## Ni₁₆RuCo (C2/m, No. 12)
GGA-PBEsol results
average volume per atom: 10.6 Å³/atom

## FeCuIBr₃ (P1, No. 1)
r²SCAN+U+rVV10 results
average volume per atom: 29.8 Å³/atom

## GdHCl₂ (P6₃/mmc, No. 194)
r²SCAN+rVV10 results
average volume per atom: 20.0 Å³/atom

## Eu₆Cl₃F₁₁ (Pm, No. 6)
r²SCAN results
average volume per atom: 17.4 Å³/atom

## magnesium silicide (Fm3̄m, No. 225)
GGA-PBEsol results
average volume per atom: 21.1 Å³/atom
lab value: volume 21.34 Å³/atom (diffraction)

## Al₄Ga₂N₃P₃ (Cm, No. 8)
r²SCAN results
average volume per atom: 15.0 Å³/atom

## CoSbO₂I (P2₁/m, No. 11)
r²SCAN+U+rVV10 results
average volume per atom: 20.2 Å³/atom

## La3AlO6 (Pnma)
HSE06 results
average volume per atom: 16.9 Å³/atom

## Zr2SnSSe5 (P3m1)
rVV10 results
average volume per atom: 26.0 Å³/atom

## Sc2ZnAl3 (R-3m), +1.5% biaxial strain in the (0001) plane
LDA results
average volume per atom: 17.0 Å³/atom

## LiNbO3 (P4mm)
LDA results
average volume per atom: 12.1 Å³/atom
lab value: LiNbO3 (R3c): volume 10.63 Å³/atom (293 K, diffraction)

## Al₁₂La₃Sb₁₄ (P3̄m1, No. 164), no spin
r²SCAN results
average volume per atom: 30.2 Å³/atom

## RbB₃S₅ (P1, No. 1)
GGA-PBEsol results
average volume per atom: 21.5 Å³/atom

## Ni₄CaAs₂ (R3̄m, No. 166)
r²SCAN results
average volume per atom: 14.6 Å³/atom

## Zn2GeSiAs4 (I-4)
LDA results
average volume per atom: 21.3 Å³/atom

## ZnCo₂Ge₂ (Pmmn, No. 59)
r²SCAN results
average volume per atom: 13.3 Å³/atom